Simulation summary

CaZnO2 (space group Pnma, no. 62), substitutional Ag impurity at the Ca site, 1-in-8 replacement by AM05 → calculated widest gap near the Fermi level 1.525 eV, calculated gap between filled and empty levels 0.118 eV
LaCrP2O8 (space group P-3) by WC → calculated widest gap near the Fermi level 2.179 eV, calculated gap between filled and empty levels 2.179 eV
TeAsI (space group P2_1/m, no. 11) by r2SCAN+rVV10 → calculated widest gap near the Fermi level 1.006 eV, calculated gap between filled and empty levels 1.006 eV
chalcopyrite CuAlSe2 (space group I-42d), Ni substituting for Cu, 25% Ni by hybrid DFT (HSE06) → calculated widest gap near the Fermi level 2.007 eV, calculated gap between filled and empty levels 2.007 eV, net spin moment of the cell 1 μB, largest spin moment on one atom 0.947 μB; vs expt.: undoped CuAlSe2 (chalcopyrite, I-42d): band gap = 2.7 eV (298 K)
Cd4P7Te (space group P1, no. 1), middle one of the dopant pairs by DFT (r2SCAN) → calculated widest gap near the Fermi level 0.770 eV, calculated gap between filled and empty levels 0.770 eV
Cu2ZnGeTe4 (space group I-4), Cr substituting for Cu (site 2 of 2), 1 in 8 by hybrid DFT (HSE06) → calculated widest gap near the Fermi level 0.306 eV, calculated gap between filled and empty levels 0.293 eV, net spin moment of the cell 5 μB, largest spin moment on one atom 4.076 μB
KLiPdCl6 (space group P312, no. 149), neutral Ar at an interstitial site, 27 atoms per supercell by PBE0 → calculated widest gap near the Fermi level 3.457 eV, calculated gap between filled and empty levels 3.457 eV
SrCuSF (space group P4/nmm, no. 129) by DD-r2SCANH → calculated widest gap near the Fermi level 3.589 eV, calculated gap between filled and empty levels 3.589 eV; vs expt.: band gap = 3.1 eV
RbSn2Cl5 (space group I4/mcm) by hybrid DFT (HSE06) → calculated widest gap near the Fermi level 3.853 eV, calculated gap between filled and empty levels 3.853 eV
HfTi4S10 (space group P-3m1) by HSE06+D3(BJ) → calculated widest gap near the Fermi level 0.804 eV, calculated gap between filled and empty levels 0.804 eV
silicon disulfide (SiS2) (space group P2_1/c, no. 14), substitutional Mo impurity at the Si site, 1-in-12 replacement by r2SCAN+rVV10 → calculated widest gap near the Fermi level 1.117 eV, calculated gap between filled and empty levels 1.117 eV
ordered CdS0.25Te0.75 (space group Pmn2_1, no. 31), substitutional As impurity at the Te site (site 2 of 2), 16.7% As doping by PBEsol+D3(BJ) → calculated widest gap near the Fermi level 0.443 eV, calculated gap between filled and empty levels 0.000 eV